{"formula": "CsCoF₄", "sg": "Pmma", "xc": "r²SCAN+U", "magnetic moment [μB per atom]": 0.00}
{"formula": "AlB2-type TiB2", "sg": "P6/mmm", "experiment": "C33 440 GPa (single crystal), C44 250 GPa (hexagonal, single crystal, 298 K), Poisson's ratio 0.111 (single crystal, 300 K, rectangular parallelepiped resonance), longitudinal speed of sound 11285 m/s (ceramic), transverse speed of sound 7.53 km/s (polycrystal, 293 K, evaluation of measured elastic moduli), Debye temperature 807 K (calorimetric, low-temperature heat capacity)", "xc": "PBEsol", "elastic constant C33 [GPa]": 476.0, "elastic constant C44 [GPa]": 276.6, "Poisson's ratio (Hill average)": 0.119, "longitudinal speed of sound in a polycrystal [km/s]": 11.69, "transverse speed of sound in a polycrystal [km/s]": 7.685, "elastic Debye temperature [K]": 1234}